Experimental results

- NbSe2Br2 (C2/m, Z = 4, 293 K, diffraction): conventional cell volume (experimental) 511.5 Å³, or 25.58 Å³ per atom
- CuH5C6Se (P42/n, Z = 8, diffraction): conventional cell volume (experimental) 1227 Å³, or 11.80 Å³ per atom
- PH8C2NO3 (P212121, 60 atoms per cell, 150 K, diffraction): conventional cell volume (experimental) 524.9 Å³, or 8.75 Å³ per atom
- LuFe4Cu3O12 (Im-3, Z = 2, 300 K, diffraction): conventional cell volume (experimental) 389.5 Å³, or 9.74 Å³ per atom
- PuPt3 (Pm-3m, 4 atoms per cell, X-ray diffraction): conventional cell volume (experimental) 69.27 Å³, or 17.32 Å³ per atom
- K2Al22O34 (β-alumina, P63/mmc, Z = 1, X-ray diffraction): conventional cell volume (experimental) 617.9 Å³, or 10.65 Å³ per atom
- AgReO4 (I41/a, 24 atoms per cell, powder XRD): conventional cell volume (experimental) 341.1 Å³, or 14.21 Å³ per atom
- GaSb (zincblende, F-43m, 8 atoms per cell, 300 K): conventional cell volume (experimental) 226.5 Å³, or 28.32 Å³ per atom